Simulation summary

## FeYBN (P4/nmm)
r²SCAN results
magnetic moment per atom: 0.00 μB per atom

## Sn2Pd4MgLi (R-3m)
r²SCAN results
free-carrier plasma frequency: 7.00 eV
root-mean-square Fermi velocity: 9.28 ×10⁵ m/s
figure of merit ρ_0λ: 9.73 ×10⁻¹⁶ Ω m²
lowest free-carrier plasma energy: 6.64 eV
max. plasma freq.: 7.17 eV
ρ_0λ along the best axis: 9.32 ×10⁻¹⁶ Ω m²

## Mg3Ba2F10 (C2/m), Ba_{Mg}, Wyckoff 4i, x = 0.43, y = 0, z = 0.55, growth conditions giving the defect its lowest formation energy
r2SCAN with HSE06 band edges results
formation energy in the -1 charge state with the Fermi level at the valence band maximum: 12.12 eV
formation energy in the -2 charge state with the Fermi level at the valence band maximum: 21.85 eV

## calcium hafnium sulfide (Pnma), N_{S}, multiplicity 4, Wyckoff letter c, fractional position 0.47, 0.25, 0.62
r2SCAN with HSE06 band edges results
(-1/+3) level relative to the valence band maximum: 0.35 eV
(-1/+3) level's depth below the conduction band minimum: 1.99 eV

## Mg3Se2S (Cc)
r2SCAN+rVV10 results
stiffness coefficient c44: 15.8 GPa
stiffness coefficient c55: 15.7 GPa
stiffness coefficient c66: 21.6 GPa
stiffness coefficient c15: 8.4 GPa
stiffness coefficient c25: -8.2 GPa
stiffness coefficient c35: 0.0 GPa

## dicalcium ruthenate (I4/mmm)
r²SCAN results
atomic volume: 12.6 A^3/atom
expt.: Ca2RuO4 (Pbca): volume = 12.69 Å³/atom (diffraction)

## Cu2AuSbS4 (I-42m)
PET-MAD-S 1.6 (machine-learned potential) results
lowest ω_opt(Γ) (< 0 if imaginary): -32.88 1/cm

## V2Nb2C3 (C2/m)
r²SCAN results
mean Bader charge on niobium atoms: 1.56 e
mean Bader charge on vanadium atoms: 1.23 e
mean Bader charge on carbon atoms: -1.86 e

## (11-20)-oriented ZnPdF6 surface (R-3), thickness t = 5.0 Å
HISS results
CBM depth below vacuum: 6.80 eV

## NaPb2BiCl8 (P2/m)
r2SCAN+rVV10 results
number of electrons in occupied 6s states per Pb atom: 2.0
occupied Pb 6s band center relative to the valence band maximum: -6.03 eV
number of electrons in occupied 6p states per Pb atom: 1.2
number of electrons in occupied 6s states per Bi atom: 2.0
occupied Bi 6s band center relative to the valence band maximum: -9.30 eV
number of electrons in occupied 6p states per Bi atom: 1.8

## AgSrSF (P4/nmm)
HSE06 results
high-frequency dielectric constant: 4.50
refractive index: 2.12
birefringence magnitude: 0.213
reflectivity below the band gap: 0.129
α_e: 9.69 Å³ per formula unit

## YSeO4F (C2/m)
r²SCAN results
electron DOS effective mass: 1.0 m₀
effective DOS N_c (T = 300 K): 2.7e+19 cm⁻³
splitting between the lowest and second-lowest conduction bands: 0.63 eV
hole effective mass m_p*: 9.1 m₀
m_dh*: 19 m₀
effective density of states at the valence band edge at 300 K: 2e+21 cm⁻³

## URa4N4 (C2/m)
r2SCAN+rVV10 results
exfoliation energy (E_exf): 38.9 meV/Å²
exfoliation energy: 106 meV atom⁻¹
density of states D(E_F) of the free-standing layer: 0.37 per eV per atom
work function of the layer: 2.64 eV
monolayer total magnetic moment: 1.11 μB per formula unit

## Sc2Mn12Si7 (P-6)
r²SCAN results
G: 67.4 GPa
elastic modulus: 161 GPa
Poisson coefficient: 0.19
volumetric mass density: 5.30 g/cm^3
bulk modulus: 86.1 GPa
A_U: 1.1

## AgMnP2S6 (C2)
r2SCAN+rVV10 results
energy above the convex hull: 9 meV atom⁻¹
cohesion energy: 3.66 eV per atom
volumetric mass density: 3.36 g/cm^3

## SrO3 (Aea2)
BLYP results
CBM effective mass: 1.30 m₀

## epsilon-vanadium oxyphosphate (Cc)
r²SCAN results
electric field gradient (EFG) V_zz at vanadium nuclei: 1.83 ×10²¹ V/m²
asymmetry parameter of the electric field gradient at V: 0.86
V quadrupolar coupling constant C_Q (absolute value): 2.30 MHz
maximum vanadium nuclear quadrupole resonance (NQR) frequency: 0.454 MHz
electric field gradient (EFG) V_zz at phosphorus nuclei: -1.24 ×10²¹ V/m²
asymmetry parameter of the electric field gradient at P: 0.87

## NiCr8 (C2/m)
PBEsol results
atomic volume: 11.1 A^3/atom

## Pt2RhMo (I-4m2)
r²SCAN results
G: 128 GPa
elastic modulus: 335 GPa
Poisson coefficient: 0.31
volumetric mass density: 16.5 g/cm^3
bulk modulus: 292 GPa
A_U: 0.67

## NaHCl2 (Pnnm)
DD-PBE0 results
calculated smallest direct gap: 8.826 eV

## CsEuI2Cl (P4/mbm)
r2SCAN+rVV10 results
electric field gradient (EFG) V_zz at chlorine nuclei: 2.05 ×10²¹ V/m²
asymmetry parameter of the electric field gradient at Cl: 0.00
Cl quadrupolar coupling constant C_Q (absolute value): 4.04 MHz
maximum chlorine nuclear quadrupole resonance (NQR) frequency: 2.02 MHz

## Ga2BaAs2O7 (R32)
r²SCAN results
B_0: 66 GPa

## (1 0 0)-oriented Sn2Ca5As6 surface (Pbam)
r²SCAN results
valence band maximum below the vacuum level: 3.36 eV

## ordered Mg0.25Zn0.75O (Cm)
r²SCAN results
phonon thermal conductivity κ_ph in the direction where it is highest, from the Boltzmann equation with r2SCAN at 300 K: 32.00 W/mK